PET-OMAD-S (machine-learned potential) run on cubic niobium monocarbide (NbC), under 4 GPa finished: mean linear expansion coefficient α at 300 K = 9.212 10⁻⁶/K, macroscopic Grüneisen parameter at 300 K = 2.749, Cp(300 K) = 38.26 J/(mol K), standard entropy at 298.15 K = 39.92 J/(mol K); vs measured: NbC (B1, Fm-3m) at ambient pressure: heat capacity = 36.8 J/(mol K); NbC (Fm-3m) at ambient pressure: standard entropy = 35.4 J/(mol K) (298 K); NbC (fcc, Fm-3m) at ambient pressure: linear thermal expansion coefficient = 6.7 10⁻⁶/K
DFT-PBE run on rocksalt sodium bromide (NaBr), under 6 GPa finished: mean linear expansion coefficient α at 300 K = 18.35 10⁻⁶/K, macroscopic Grüneisen parameter at 300 K = 1.410, Cp(300 K) = 48.76 J/(mol K), standard entropy at 298.15 K = 74.46 J/(mol K); vs measured: NaBr (Fm-3m) at ambient pressure: linear thermal expansion coefficient = 42.3 10⁻⁶/K (300 K), heat capacity = 51.4 J/(mol K) (298 K), standard entropy = 86.82 J/(mol K) (single crystal, 298.15 K, low-temperature calorimetry); NaBr (rock salt, Fm-3m) at ambient pressure: Grüneisen parameter = 1.697 (298 K)
PET-OMAD, harmonic (on a structure that the potential relaxed and DFT didn't) run on HfGeSi in Cmcm, element: Ge finished: zero-point vibrational energy (ZPVE) from a machine-learning interatomic potential = 36.5 meV atom⁻¹, vibrational entropy at 298 K from a machine-learning potential = 90.9 J/(mol K), harmonic phonon heat capacity at 298 K calculated with a machine-learned potential = 68.7 J/(mol K), average vibrational frequency of Ge from a machine-learning potential = 167 cm⁻¹, single-axis rms vibrational amplitude of germanium at 298 K with a machine learning interatomic potential = 0.073 Å
PBEsol, harmonic run on LuCuO2 in R-3m, element: Cu finished: ratio of upper to lower edge frequency of the lowest phonon band gap (PBEsol, 1 if no gap) = 1.12, harmonic ZPVE at the GGA-PBEsol level = 54.3 meV atom⁻¹, S_vib (298 K, PBEsol) = 107.2 J/(mol K), phonon band centre of the Cu sublattice (DFT-PBEsol) = 154 cm⁻¹, mean force constant of Cu (PBEsol) = 176 N/m, one-dimensional root mean square displacement of copper atoms at 0 K (PBEsol) = 0.0528 Å
DFT-PBEsol run on L12 Pt3Sn finished: lowest zone-centre optic mode frequency (negative when imaginary) = 91.09 cm⁻¹, mean linear expansion coefficient α at 300 K = 11.56 10⁻⁶/K, macroscopic Grüneisen parameter at 300 K = 3.177, Cp(300 K) = 101.28 J/(mol K), standard entropy at 298.15 K = 173.92 J/(mol K)
DFT-PBEsol run on BaGaSnH in P3m1 finished: standard entropy at 298.15 K = 131.56 J/(mol K)
DFT-PBEsol run on FeSi-type PtAl, under 2.5 GPa finished: lowest zone-centre optic mode frequency (negative when imaginary) = 102.5 cm⁻¹, mean linear expansion coefficient α at 300 K = 8.631 10⁻⁶/K, macroscopic Grüneisen parameter at 300 K = 2.109, Cp(300 K) = 46.14 J/(mol K), standard entropy at 298.15 K = 60.76 J/(mol K)
DFT-PBE run on zincblende indium arsenide (InAs) in F-43m finished: mean linear expansion coefficient α at 300 K = 6.487 10⁻⁶/K, macroscopic Grüneisen parameter at 300 K = 0.706, Cp(300 K) = 47.96 J/(mol K), standard entropy at 298.15 K = 79.92 J/(mol K); vs measured: linear thermal expansion coefficient = 4.7 10⁻⁶/K (300 K), Grüneisen parameter = 0.57 (high-temperature value, thermal expansion), heat capacity = 47.78 J/(mol K) (cubic), standard entropy = 17.85 cal/(mol K) (298 K)